Calculated properties

CsTlRuBr6 in I-4m2 by HSE06 → highest spin moment of any atom 1.665 μ_B
Sn₃V in I4/mmm by PBEsol (remark: doubtful: differences from other cells or methods may come from unequal k-meshes, smearings or other settings) → highest spin moment of any atom 2.692 μ_B
OsNaO₃ in R3̄c by LDA → highest spin moment of any atom 0.001 μ_B [expt.: OsNaO3 (perovskite, Pnma): ordered moment = 1 μB (for Os)]
La2Sn2O7 pyrochlore, Re substituting for Sn, 1 in 8 by DD-r²SCANH (remark: doubtful: the result may have an error that comes from the set-up or the analysis) → highest spin moment of any atom 1.873 μ_B
NiYbC₂ in Amm2, (010) face, 4.5 Å slab by mBEEF (remark: 4f levels left out; 4f moments left out) → highest spin moment of any atom 0.000 μ_B
IrCoF₆ in R3̄ by HSE06 → highest spin moment of any atom 2.772 μ_B
bixbyite Gd₂O₃ by optPBE-vdW → highest spin moment of any atom 6.765 μ_B
CdCrO₆I in P3̄1c by PBEsol → highest spin moment of any atom 2.553 μ_B, energy relative to the P312 ordering -0.197 meV/atom
ilmenite TiNiO₃ in R3̄, uniaxial strain ε = +1.5% along [11̄00] by r²SCAN0 (remark: not the ground state) → highest spin moment of any atom 1.767 μ_B [expt.: unstrained TiNiO3 (trigonal, R-3): ordered moment = 2.2 μB (for Ni, 4.2 K)]
PdNiF6 in R-3, spins up-down-up-down by AM05 → highest spin moment of any atom 1.508 μ_B, magnetic energy difference E − E(FM start) 3.720 meV per Ni atom
Sn2CrTe2F2 in P-4m2, +4.5% biaxial strain in the (001) plane by HSE06 (remark: not the ground state) → highest spin moment of any atom 3.855 μ_B
Sn₂MoSe₆ in C2/m by HSE06 → highest spin moment of any atom 1.706 μ_B